First-principles data

Crystal; Space group; Theory; Remark; B0 [GPa]; lab value
AgInSnTe4; I-4; MACE-MPA-0 (machine-learned potential); -; 22; -
ordered Mg0.5Cd0.5Te; Pmn21; r2SCAN+rVV10; -; 40; -
SrCuF4; Cmc21; r2SCAN meta-GGA; -; 74; -
Li31Cu(CN2)16; I-42m; r2SCAN meta-GGA; -; 54; -
Ni3TeO8; P2; r2SCAN+U; -; 175; -
NdMnAsO; P4/nmm; r2SCAN meta-GGA; -; 76; -
AlB12C2; Cm; r2SCAN meta-GGA; -; 232; -
Y3Ru2Al9; Immm; r2SCAN meta-GGA; -; 105; -
Ba2CeRuO6; Fm-3m; DFT (PBEsol); -; 153; -
CuSiO3·H2O dioptase; -; r2SCAN, Reuss's bound at 300 K; -; 97; -
HgSH; P21/c; r2SCAN+rVV10; -; 17; -
URh2B2C; Fmmm; PET-OMat-S (machine-learned potential); -; 214; -
Ba2Ni2Ga; R-3m; r2SCAN+rVV10; -; 28; -
ordered Zr0.5Ti0.5Te2; P2/m; r2SCAN+rVV10; -; 29; -
Ba2AgO2F; R-3m; SevenNet-0+D3(BJ) (machine-learned potential); -; 45; -
Y2Pd4SnSi3; Amm2; PET-OMat-S (machine-learned potential); -; 114; -
SrZn2Cl4F2; C2/m; DFT (PBEsol); -; 39; -
MoO2; Pnma; r2SCAN meta-GGA; -; 216; -
CaPdGa2; Cmcm; r2SCAN meta-GGA; -; 68; -
TlCuCd2Sb2Se4S2; I-42m; r2SCAN meta-GGA; -; 27; -
Eu4Ir; I41/amd; r2SCAN meta-GGA; -; 26; -
RbScC2S6; R-3; MACE-MPA-0 (machine-learned potential); doubtful: it relaxed to a cell whose proportions differ from the given one's by over 8%; 27; -
Mo5Al22; Fdd2; r2SCAN meta-GGA; -; 133; -
perovskite sodium manganese trifluoride; -; revTPSS; -; 60; -
RhPdAs; P4/nmm; r2SCAN meta-GGA; -; 166; -
TaIr5; C2/m; DFT (PBEsol); -; 358; -
CuMnO2; P-1; PET-OMat-S (machine-learned potential); -; 114; CuMnO2 (monoclinic distorted delafossite, C2/m): bulk modulus 116 GPa (powder, synchrotron XRD in diamond anvil cell)
Be2Zn2S3Se; P3m1; DFT (PBEsol); -; 81; -
O3-nickel dioxide; -; r2SCAN+U; -; 65; -
ZrAg2Zn9; R-3m; r2SCAN meta-GGA; -; 104; -
SrGaP; Pnma; r2SCAN meta-GGA; -; 51; -
BaGaAsF; P4/nmm; r2SCAN meta-GGA; -; 47; -